DFT results

Mg4Rh5Zn (P4/mmm), neutral Mg vacancy (8-fold site), 40-atom cell
functional: HSE06
average DOS within approximately ±0.4 eV of the Fermi level: 0.396 states/eV per atom

marcasite-type FeP2 (Pnnm), C on P's site
functional: r2SCAN with HSE06 band edges
remark: further charges may be stable
E_ZPL (hole capture, initial charge -1): 0.96 eV
reorganization energy for hole capture by the q = -1 defect: 0.19 eV
average phonon energy for hole capture in charge state -1: 50 meV
lower limit of the Huang-Rhys parameter for hole capture at q = -1: 3.7
classical barrier for nonradiative hole capture in charge state -1: 0.80 eV
emission maximum assuming radiative hole capture by a center of charge -1: 0.77 eV

cubic Co2MnGe(111) grown on hexagonal Ho(0001)
functional: r2SCAN+rVV10
interface separation energy: 4.25 J/m2
shortest interatomic distance across the interface: 2.39 Å
contact potential difference: 0.887 eV

CaBi4 (C2/c)
functional: r2SCAN+rVV10
unscreened Drude ħω_p: 3.44 eV
minimum unscreened plasma energy over polarizations: 3.21 eV
lowest plasmon energy: 13.78 eV
plasmonic FOM (−Re ε/Im ε) at 633 nm: 0.20
solar energy absorption of an opaque layer: 36 %
light transmittance τ_v of a 10 nm layer: 15 %

monoclinic ordered In0.5Al0.5I2 (P21/m)
functional: HSE06
calculated E_gap: 3.5 eV

trigonal SnGa2MgO6 (P-3m1)
functional: LDA
remark: doubtful: it includes the strain energy of another functional's geometry
E_form: -2.2 eV atom⁻¹

Mg6Pd2Cu (P-3m1)
functional: r2SCAN
average volume per atom: 17 Å³ per atom

hexagonal ZnV4GeC2 (P-6m2)
functional: PBEsol
C33: 299.6 GPa
C44: 128.2 GPa
Poisson's ratio (Hill): 0.240
v_L (polycrystal): 7.221 km/s
aggregate shear-wave velocity V_S: 4.225 km/s
elastic Debye temperature θ_D: 616.2 K

SrPd2As2 (Fmmm)
functional: LDA
average volume per atom: 19 Å³ per atom

tetragonal IrEuGe3 (I4mm)
functional: r2SCAN
magnetization M: 0.0 μB/atom
experiment: saturation moment per atom = 1.4 μB (single crystal, in a saturating field, high-field magnetization)

monoclinic Sn4Au2Rh (C2/m)
functional: r2SCAN
V_zz at the Rh nucleus: 3.98 ×10²¹ V/m²
Rh quadrupolar asymmetry parameter η_Q: 0.92

tetragonal Ni4PdCo2 (I4mm)
functional: PBEsol
unit cell dimension a: 2.510 Å
c-axis lattice parameter: 24.61 Å
mass per unit volume: 9.832 g/cc
average nearest-neighbour interatomic distance: 2.452 Å

orthorhombic Ni5UGe3 (Pnma)
functional: r2SCAN
shortest Ni–Ge distance: 2.32 Å
shortest U–Ni distance: 2.94 Å

monoclinic dichromium boride (C2/m)
functional: r2SCAN
second-order elastic constant C46: -23.5 GPa

KBrCl2 (R-3m)
functional: LDA
wavenumber of the lowest-lying optical phonon at the Brillouin zone centre (negative if imaginary): 65.89 cm^-1

cubic Al(100) grown on cubic ScSb(100)
functional: r2SCAN+rVV10
interface separation energy: 1.22 J/m2
shortest interatomic distance across the interface: 2.78 Å
contact potential difference: 0.0194 eV

CsCl-type ZnTm (110) surface, terminated by ZnTm over ZnTm
functional: r2SCAN
half the trace of the surface stress tensor (tensile positive): 1.2 N/m

orthorhombic SnIn2O5 (Cmcm), electrons
functional: r2SCAN+SOC
S at carrier concentration 1e+18 cm⁻³ and T = 300 K: -306 uV/K
S at carrier concentration 1e+19 cm⁻³ and T = 300 K: -130 uV/K
S at carrier concentration 1e+20 cm⁻³ and T = 300 K: -34 uV/K

tetragonal Ag2Ta3 (110) surface (I4/mmm), 7.1 Å slab
functional: HSE06
remark: doubtful: it includes the strain energy of another functional's geometry
surface energy γ: 2.0 J/m2

hexagonal Na2Cs4SbP (P-6m2)
functional: PBEsol+D3(BJ)
average volume per atom: 37 Å³ per atom

monoclinic Rb4CsP4 (C2/m)
functional: r2SCAN+rVV10
E_form: -0.5 eV atom⁻¹

orthorhombic Y2W3O12 (Pbcn), (011) surface, ending in 2 O (out of 3 O) over W (out of WO), O (out of WO), O, O, O, O, O (out of 3 O), O, Y2W2, 6 O, Y2W2, O, 3 O, O, O, O, O, WO, WO, O, O, O, O, 3 O and O, from the bulk band edges
functional: HSE06
surface IP: 9.4 eV

monoclinic Tl3KRb2Cl6 (C2/m)
functional: r2SCAN+rVV10
m_e* (21° from [10−1]): 0.65 m₀
conduction-band effective mass normal to that direction: 0.45 m₀

hexagonal Zr(0001) grown on rhombohedral PtCoO2(0001)
functional: r2SCAN+rVV10
interface separation energy: 7.14 J/m2
shortest interatomic distance across the interface: 2.50 Å
contact potential difference: -0.89 eV